Computed values

Calculations on LuZr2N (R3m) with r2SCAN+rVV10 yield a ΔH_f of -1.00 eV/atom.
Calculations on TaTiRh6 (Fm-3m) with PET-OMAD-S (machine-learned potential) yield an isotropic aggregate V_S of 3.358 km/s and a θ_D^el of 461.9 K.
With r2SCAN+U, we obtain for Cr3FeLi4O8 (P-4m2) a ΔH_f of -2.27 eV/atom.
Calculations on TiPdGe (F-43m) (at 10 GPa) with DFT (PBEsol) yield a lowest zone-center optical phonon frequency (negative if imaginary) of 232.2 1/cm, a mean κ_lat (T = 300 K) of 37.35 W/m·K and a mean κ_lat of the monoisotopic crystal at room temperature of 39.71 W/m·K.
Calculations on CrF3 (Imma) with HSE06 hybrid DFT yield a calculated E_g of 5.12 eV.
Calculations on rock-salt SeZn with rSCAN yield an average volume per atom of 18.7 Å3/atom. In experiments on SeZn (F-43m), the volume is 22.55 Å³/atom (diffraction).
With MACE-MPA-0 (machine-learned potential), we obtain for Cu4In7Sn (P-43m) a lowest zone-center optical phonon frequency (negative if imaginary) of 52.70 1/cm.
Calculations on Ga2S5Zn2 (P-4) with r2SCAN+rVV10 yield an average volume per atom of 20.5 Å3/atom.
Calculations on wurtzite HgS (P63mc) with DFT (PBEsol) (remark: doubtful) yield an average linear CTE at room temperature of 3.029 ×10⁻⁶ K⁻¹ and an α_⊥c(300 K) of 0.923 ×10⁻⁶ K⁻¹. As measured, HgS (trigonal, P3121) has a linear thermal expansion coefficient of 18.1 10⁻⁶/K (in the basal plane, 293 to 473 K). As measured, HgS (zincblende, F-43m) has a linear thermal expansion coefficient of 7.7 10⁻⁶/K (300 K).
With r2SCAN meta-GGA, we obtain for AuPtTi (P4/nmm) a density ρ of 15.04 g/cm3, an energy above the lowest-energy combination of other phases of -40 meV atom⁻¹, an atomization energy per atom of 5.38 eV/atom and a DOS(E_F) of 0.41 per eV per atom.
With DFT-LDA, we obtain for chalcopyrite GaP0.5As0.5 (I-42d) a ΔH_f of -0.36 eV/atom.
With r2SCAN meta-GGA, we obtain for D019 Co3V a ΔH_f of -0.04 eV/atom.
Calculations on MnTe (P4/nmm) (transition: Néel) with PBE force theorem yield a Weiss constant θ from force-theorem J_ij of -2196 K, a spin-wave bandwidth (magnetic force theorem) of 125 meV and a force-theorem magnon velocity of 33.5 km/s. In the lab, MnTe (P63/mmc) shows a Curie-Weiss temperature of -585 K (from the magnetic susceptibility).
With r2SCAN meta-GGA, we obtain for Li3Ba4Ge3As2 (Pmm2) a magnetic moment per atom of 0.00 μ_B/atom.
Calculations on CoMnN4Si2 (C2) with r2SCAN meta-GGA yield a magnetic moment per atom of 0.00 μ_B/atom.
With DFT (PBE), we obtain for BGeRu2Sr (F222) a calculated E_g of 0.00 eV.
With r2SCAN+rVV10, we obtain for Cr2MgMoO6 (R3) (remark: the magnetic order is undecided) a magnetic moment per atom of 0.00 μ_B/atom.
With r2SCAN meta-GGA, we obtain for Au4MgPt (Amm2) an average volume per atom of 16.8 Å3/atom.
Calculations on TiMoGe (P3m1) with r2SCAN meta-GGA yield a density of states N(E) averaged over approximately E_F ± 0.2 eV of 0.594 states/eV per atom, an average v_F of 2.825 10⁵ m/s, a second-order elastic constant C11 of 177.3 GPa, a second-order elastic constant C12 of 127.5 GPa, a second-order elastic constant C13 of 136.6 GPa and a second-order elastic constant C33 of 219.5 GPa.
With r2SCAN+rVV10, we obtain for GePdS (Pca2_1) an average volume per atom of 17.1 Å3/atom.
With r2SCAN meta-GGA, we obtain for F6GeHg3 (R-3m) a magnetic moment per atom of 0.00 μ_B/atom.
With DFT (PBEsol), we obtain for As2Ni (Pa-3) (on the lattice of PtAs2) an average distance from each atom to its closest neighbor of 2.488 Å and an average distance from the Ni site to its 6 nearest neighbors of 2.488 Å.
With r2SCAN meta-GGA, we obtain for AuCeNS (P4/nmm) (no spin) a density ρ of 8.99 g/cm3 and an atomization energy per atom of 4.87 eV/atom.
With r2SCAN meta-GGA, we obtain for LaRh3Ge2 (P6/mmm) (no spin) a density ρ of 9.38 g/cm3, an atomization energy per atom of 5.56 eV/atom and a DOS(E_F) of 0.26 per eV per atom.
Calculations on a two-dimensional structure of AsGeSe (Pnna) (2 layers) with PET-OMAD-S+D3(BJ) (machine-learned potential) yield a cleaving energy of 0.58 J m-2.
Calculations on TaW2 (P-3m1) with EAM (force field) yield an average volume per atom of 16.5 Å3/atom.
Calculations on ordered W0.25Mo0.75N (P-6m2) with MACE-MPA-0 (machine-learned potential) yield a lowest zone-center optical phonon frequency (negative if imaginary) of 102.9 1/cm.
With r2SCAN meta-GGA, we obtain for BaCu2S2 (P4_2/m) a density ρ of 4.38 g/cm3 and an atomization energy per atom of 4.23 eV/atom.
With PBEsol+SOC, we obtain for CsCl-type AlIr (remark: doubtful) a density of states N(E) averaged over approximately E_F ± 0.2 eV of 0.243 states/eV per atom and an average v_F of 3.589 10⁵ m/s.
With PET-OMAD-S+D3(BJ) (machine-learned potential), we obtain for a two-dimensional structure of Sc2SeTe2 (R3m) (2 layers) a cleaving energy of 0.66 J m-2.
Calculations on W3S16 (P1) with r2SCAN+rVV10 yield a ΔH_f of -0.38 eV/atom.
With DFT (PBEsol), we obtain for Ge2MoTi (P4mm) a bulk modulus K of 166 GPa.